## ramsayite (Ti₂Na₂Si₂O₉)
r2SCAN results
V/N: 11 Å³/atom
experimental value: volume 11.01 Å³/atom (diffraction)

## rhombohedral Ga₃Zn₃Mo (R3)
r2SCAN results
V/N: 16 Å³/atom

## monoclinic MoTiSb₄ (Cm)
r2SCAN results
V/N: 22 Å³/atom

## rhombohedral PtSrH₂ (R-3m)
HSE06 results
V/N: 17 Å³/atom

## monoclinic Zn₂CuO₃ (P2/m)
r2SCAN results
V/N: 11 Å³/atom

## tetragonal Al₂PtRu (P4/mmm)
r2SCAN results
V/N: 14 Å³/atom

## rhombohedral Y₃Se₂SF₃ (R32)
LDA results
V/N: 17 Å³/atom

## K2HfH6 (P-62m), +0.5% biaxial strain in the (0001) plane
PBEsol results
V/N: 12 Å³/atom

## CsTl2CuBr5 (I422)
r2SCAN+U+rVV10 results
V/N: 32 Å³/atom

## monoclinic PZT 75/25 (Pm)
HSEsol results
V/N: 14 Å³/atom

## CuGe2Sb3 (Cm)
PET-OMat-S (machine-learned potential) results
V/N: 29 Å³/atom

## rhombohedral CoSbO₃ (R-3)
r2SCAN+U+rVV10 results
V/N: 13 Å³/atom

## orthorhombic GaMoGe (Fdd2)
r2SCAN results
V/N: 15 Å³/atom

## cubic Y₆LaTe₈ (Fm-3m)
r2SCAN+rVV10 results
V/N: 31 Å³/atom

## orthorhombic barium cuprate (Cmmm), -0.8% uniaxial deformation along [010]
BEEF-vdW results
V/N: 16 Å³/atom

## trigonal CuAgCl₆ (P312)
r2SCAN results
V/N: 21 Å³/atom

## tetragonal PtIr₄ (I4/m)
r2SCAN results
V/N: 14 Å³/atom

## CrCo3 (Pm-3m)
r2SCAN results
V/N: 10 Å³/atom

## Al₀.₉₃₈Mo₀.₀₆₂N (P6₃mc), disordered solid solution
r2SCAN results
V/N: 11 Å³/atom

## monoclinic SnY₅S₅ (C2/m)
r2SCAN+rVV10 results
V/N: 25 Å³/atom

## (NH4)2Cu3(PO3F)4 (P21/c)
r2SCAN+U+rVV10 results
V/N: 10 Å³/atom
experimental value: volume 10.22 Å³/atom (120 K, diffraction)

## monoclinic SnZr₂SSe₅ (Cm)
r2SCAN+D3(BJ) results
V/N: 26 Å³/atom

## cubic W₄ScY (F-43m)
r2SCAN results
V/N: 19 Å³/atom

## Pd2Ga (Pnma)
r2SCAN results
V/N: 15 Å³/atom
experimental value: volume 14.43 Å³/atom (295 K, diffraction)

## rhombohedral IrNi (R-3m)
r2SCAN results
V/N: 13 Å³/atom

## hexagonal Hf₄Sc₂KB₁₀O₂ (P-6m2)
r2SCAN results
V/N: 11 Å³/atom

## cubic CdRh₄Gd (F-43m)
r2SCAN results
V/N: 17 Å³/atom

## rhombohedral AlRh₄Sc₃ (R-3m)
r2SCAN results
V/N: 16 Å³/atom

## RbLiCu2(SO4)2(OH)·H2O (Cm)
r2SCAN results
V/N: 12 Å³/atom

## zinc-blende InSb (F-43m)
r2SCAN results
V/N: 35 Å³/atom
experimental value: volume 33.98 Å³/atom (diffraction)

## orthorhombic CuPd₂Mg₃ (Cmmm)
r2SCAN results
V/N: 16 Å³/atom

## trigonal Al₃Fe₈Hf (P3m1)
r2SCAN results
V/N: 13 Å³/atom